trigonal CeHSiZn (space group P3m1) was studied in r2SCAN, where its μ$_{0M}$ equals 0.18 T and its spin polarization P at the Fermi energy equals 97 %.

cubic AuBC$_4$N$_4$ (space group P-43m) (in the CuBC$_4$N$_4$ lattice) was studied in HSE06+BSE, where its lowest direct exciton binding energy equals 1.357 eV, its photon energy of the first optically allowed exciton resonance equals 4.066 eV and its refractive index at 589 nm including excitonic effects equals 1.964.

Within r2SCAN, monoclinic AuGe$_{13}$PSi$_{17}$ (space group Pm) is found to have a density of states at the Fermi energy including spin-orbit interaction of 0.08 per eV per atom.

Within r2SCAN, orthorhombic AuGeInSe$_3$ (space group Cmcm) is found to have a closest Au–Se contact distance of 2.46 Å, a closest Ge–Se contact distance of 2.64 Å and a closest In–Se contact distance of 2.74 Å.

tetragonal AuPd$_4$Zn$_5$ (space group P4/mmm) was studied in r2SCAN, where its volume equals 14 A^3/atom.

Within HSE06+D3, HfSnTe4 (space group Cmc21) is found to have an enthalpy of formation of -0.6 eV atom⁻¹.

An Ir-on-Y antisite defect in rhombohedral IrO$_6$Y$_3$ (space group R-3) was studied in r2SCAN with HSE06 band edges, where its number of unpaired electrons (q = +1) equals 1, its number of unpaired electrons (q = 0) equals 2, its number of unpaired electrons (q = -1) equals 1, its number of unpaired electrons (q = -2) equals 0.00 and its number of unpaired electrons (q = -4) equals 0.00.

Within HSE06, vacancy-ordered double perovskite Cs2PtBr6 (space group Fm-3m) is found to have a computed minimum direct band gap of 2.28 eV, a computed fundamental gap including spin–orbit effects of 2.20 eV and a computed minimum direct band gap with spin-orbit coupling of 2.31 eV. Measurements on it find an optical gap of 1.88 eV (powder).